{"formula": "NdScO3", "sg": "Pnma", "xc": "revPBE", "ΔHf [eV per atom]": -3.3}
{"formula": "K2RbSc3Te6", "sg": "Cm", "xc": "PET-OMat-S (machine-learned potential)", "ΔHf [eV per atom]": -1.2}
{"formula": "CoSn8", "sg": "P-62m", "xc": "r2SCAN", "ΔHf [eV per atom]": 0.2}
{"formula": "YFe3RhAs12", "sg": "P21/m", "xc": "r2SCAN", "ΔHf [eV per atom]": -0.4}
{"formula": "SrPtGe", "sg": "P-6m2", "xc": "r2SCAN", "ΔHf [eV per atom]": -0.9}
{"formula": "Ti2GeO6", "sg": "C2/c", "xc": "r2SCAN", "remark": "doubtful: it includes the strain energy of another functional's geometry", "ΔHf [eV per atom]": -2.7}
{"formula": "C4H4Cl4O3", "sg": "P2_1/c", "xc": "r²SCAN+rVV10", "ΔHf [eV per atom]": -0.4}
{"formula": "YMg9", "sg": "P-6m2", "xc": "r2SCAN", "ΔHf [eV per atom]": 0.0}
{"formula": "Heusler FeCo2In", "xc": "SCAN", "remark": "doubtful: it includes the strain energy of another functional's geometry", "ΔHf [eV per atom]": 0.0}
{"formula": "ScTe3", "sg": "Cmcm", "xc": "r2SCAN", "ΔHf [eV per atom]": -0.8}
{"formula": "LuHfIn", "sg": "P4/nmm", "xc": "PBEsol", "ΔHf [eV per atom]": -0.2}
{"formula": "Hf4Zn2In5", "sg": "P2/m", "xc": "LDA", "remark": "doubtful: it includes the strain energy of another functional's geometry", "ΔHf [eV per atom]": -0.2}
{"formula": "Bi2RuTiO6", "sg": "C2/m", "xc": "AM05", "remark": "doubtful: it includes the strain energy of another functional's geometry", "ΔHf [eV per atom]": -1.4}
{"formula": "Rb2LiIrBr6", "sg": "P-3m1", "xc": "PET-OMAD-S (machine-learned potential)", "ΔHf [eV per atom]": -1.3}
{"formula": "YPt4", "sg": "Imma", "xc": "PBEsol", "ΔHf [eV per atom]": -0.8}
{"formula": "NbV2Pd9", "sg": "I4/mmm", "xc": "r2SCAN", "ΔHf [eV per atom]": -0.3}
{"formula": "CaZnS2", "sg": "P6_3mc", "xc": "r2SCAN", "ΔHf [eV per atom]": -1.6}
{"formula": "GaH2Br5", "sg": "P1", "xc": "r²SCAN+rVV10", "ΔHf [eV per atom]": -0.6}
{"formula": "NaSb", "sg": "P2_1/c", "xc": "PBE+D3", "ΔHf [eV per atom]": -0.3, "expt.": "formation enthalpy -15.8 kcal/mol (monoclinic, 298 K)"}
{"formula": "LaYSc2Se4", "sg": "P2/m", "xc": "r2SCAN", "ΔHf [eV per atom]": -1.9}
{"formula": "BaPtGe1.5Si1.5", "sg": "I4mm", "case": "configurationally random alloy", "xc": "r2SCAN", "ΔHf [eV per atom]": -0.7}
{"formula": "CsAgBrF", "sg": "P6_3mc", "xc": "r²SCAN+rVV10", "ΔHf [eV per atom]": -1.6}
{"formula": "Fe2SBr2", "sg": "P2_1/m", "xc": "r²SCAN+rVV10", "ΔHf [eV per atom]": -0.6}
{"formula": "ScTaRu2", "sg": "Fm-3m", "xc": "r2SCAN", "ΔHf [eV per atom]": -0.7}
{"formula": "Zr4MgSn", "sg": "I422", "xc": "SCAN", "remark": "doubtful: it includes the strain energy of another functional's geometry", "ΔHf [eV per atom]": -0.2}
{"formula": "K2Ti2O5", "sg": "C2/m", "xc": "WC", "remark": "doubtful: it includes the strain energy of another functional's geometry", "ΔHf [eV per atom]": -2.7}
{"formula": "YRhGa5", "sg": "P4/mmm", "xc": "r2SCAN", "ΔHf [eV per atom]": -0.6}
{"formula": "CoNiRu6", "sg": "Cmmm", "xc": "PBEsol", "ΔHf [eV per atom]": 0.5}
{"formula": "KCuO2", "sg": "P4/mbm", "xc": "r²SCAN+U", "ΔHf [eV per atom]": -1.1}
{"formula": "ordered Sc0.5Ga0.25Al0.25N", "sg": "I-4", "xc": "LDA", "remark": "doubtful: it includes the strain energy of another functional's geometry", "ΔHf [eV per atom]": -1.5}
{"formula": "Ca3Al2Ge4", "sg": "C2/m", "xc": "r2SCAN", "ΔHf [eV per atom]": -0.6}
{"formula": "cubic Laves phase ScCo2", "xc": "HSEsol", "ΔHf [eV per atom]": -0.2, "expt.": "formation enthalpy -97.5 kJ/mol, or -0.337 eV per atom (by direct synthesis calorimetry)"}